First-principles data

When La$_{3}$MgNi$_{8}$ in #160 is calculated with r²SCAN, the Drude plasma energy ħΩ_p is 2.01 eV, the root mean square (RMS) electron velocity on the Fermi surface is 2.15 ×10⁵ m/s, the resistivity–mean free path product (ρλ) is 28.1 ×10⁻¹⁶ Ω m², the minimum plasma frequency is 1.44 eV, the largest intraband plasma frequency is 2.24 eV and the ρλ along the most favorable axis is 22.6 ×10⁻¹⁶ Ω m².

We ran HSE06 + SOC on conduction electrons in arsenopyrite-type IrN$_{2}$ and found that its maximum power factor per unit relaxation time (PF/τ) at 300 K is 17 ×10¹⁰ W/(m K² s), its maximum power factor per unit relaxation time (PF/τ) at 600 K is 42 ×10¹⁰ W/(m K² s) and its maximum power factor per unit relaxation time (PF/τ) at 900 K is 66 ×10¹⁰ W/(m K² s).

When demicheleite-(Cl) (BiSCl) (based on the r²SCAN-rVV10 crystal structure) is calculated with evGW0, the theoretical direct gap E$_{g}$^dir is 3.02 eV. As measured, it has a band gap of 1.89 eV (SbSI type).

When CsAs$_{4}$O$_{6}$I in #191 is calculated with HSE, the theoretical direct gap E$_{g}$^dir is 4.20 eV, the theoretical band gap including spin-orbit coupling is 3.54 eV and the theoretical SOC-corrected minimum direct gap is 4.12 eV.

When MgPd$_{8}$Ga$_{2}$ in #12 is calculated with r²SCAN, the Pd 4d electron count per atom (filled states) is 9.4, the occupied Pd 4d band center relative to the Fermi level is -2.75 eV, the Ga 4s electron count per atom (filled states) is 1.1, the occupied Ga 4s band center relative to the Fermi level is -7.17 eV, the Ga 4p electron count per atom (filled states) is 2.0 and the occupied Ga 4p band center relative to the Fermi level is -3.95 eV.

We ran r²SCAN on BaZnF6 in R-3m and found that its valence-band separation E$_{v1}$ − E$_{v2}$ within the VBM spin channel is 0.13 eV.

When KYP$_{4}$O$_{12}$ in #15 is calculated with r²SCAN, the stiffness coefficient c$_{11}$ is 95.8 GPa, the stiffness coefficient c$_{12}$ is 2.4 GPa, the stiffness coefficient c$_{13}$ is 14.7 GPa, the stiffness coefficient c$_{22}$ is 65.7 GPa, the stiffness coefficient c$_{23}$ is 25.9 GPa and the stiffness coefficient c$_{33}$ is 107 GPa.

When alpha-cadmium(II) sulfate is calculated with optB88-vdW, the a-axis length is 6.587 Å, the b-axis length is 4.730 Å and the unit cell dimension c is 4.773 Å. In the lab, it shows a = 6.558, b = 4.698, c = 4.719 Å (diffraction, on the paper's own axes).

We ran r²SCAN on pyrite-type PtP$_{2}$ in #205 and found that its rigidity modulus is 133 GPa and its elastic modulus is 324 GPa.

We ran r²SCAN on Pd$_{7}$Au$_{3}$ in #12 and found that its mean atomic volume is 15.7 Å³/atom.

We ran GGA-PBEsol on Ti$_{4}$Mn$_{4}$Al in #148 and found that its mean atomic volume is 13.0 Å³/atom.

We ran r²SCAN on CeTh$_{3}$S$_{8}$ in #139 and found that its basal-plane hole effective mass is 0.71 m_0 and its hole mass parallel to the c-axis is 0.81 m_0.

We ran HSE on Ag$_{2}$Mo$_{2}$O$_{7}$ in #12 and found that its theoretical band gap is 3.25 eV. In experiments on Ag2Mo2O7 (P-1), the band gap is 2.63 eV (diffuse reflectance).

We ran r²SCAN+rVV10 on amorphous Ge$_{16}$Te$_{63}$Se$_{21}$ (remark: a learned potential made the glass) and found that its mass density is 5.21 g/cc.

When Y$_{2}$PtCu$_{3}$Ga$_{4}$ in #115 is calculated with r²SCAN, the maximum ρλ over the transport axes is 18.6 ×10⁻¹⁶ Ω m².

We ran r²SCAN+rVV10 with HSE06 band edges on a film of RuO$_{2}$(101) (P4$_{2}$/mnm) on Bi$_{2}$MoO$_{6}$(110) (Pca2$_{1}$) (remark: this method failed a lab check: a barrier's change between two metals on one substrate) and found that its Schottky barrier to the conduction band is 0.80 eV and its Schottky barrier to the valence band is 2.25 eV.

We ran r²SCAN+rVV10 on GeS$_{2}$(001) (P2$_{1}$/c) covered by AgBr(111) (Fm-3m) and found that its interface separation energy is 0.35 J/m², its minimum interfacial distance is 2.51 Å and its interface dipole barrier is 1.14 eV.

We ran r²SCAN on La$_{2}$CuGa$_{7}$ in #115 and found that its ρ is 7.01 g/cc.

When K$_{3}$TeI$_{7}$ in #8 is calculated with r²SCAN+rVV10, the mean atoms-in-molecules (AIM) charge on K is 0.85 e, the mean atoms-in-molecules (AIM) charge on Te is 0.84 e and the mean atoms-in-molecules (AIM) charge on I is -0.48 e.

We ran r²SCAN on Sr2Ir5Ge4 in Fmmm and found that its theoretical band gap including spin-orbit coupling is 0.00 eV.

When SrBi2SnO6 in R3 (at 4 GPa) is calculated with r²SCAN+SOC, the theoretical lowest direct band-gap energy E$_{dir}$ is 2.848 eV.

When AuCuAl$_{2}$Se$_{4}$ in #82 is calculated with r²SCAN+D3(BJ), the mean atomic volume is 22.5 Å³/atom.

We ran r²SCAN+U on RbFeO$_{2}$ in #46 and found that its ρ is 4.22 g/cc.

When MgNiCuGa in #216 is calculated with r²SCAN, the wavelength at the reflectance minimum is 570 nm and the reflectivity at the dip wavelength is 32 %.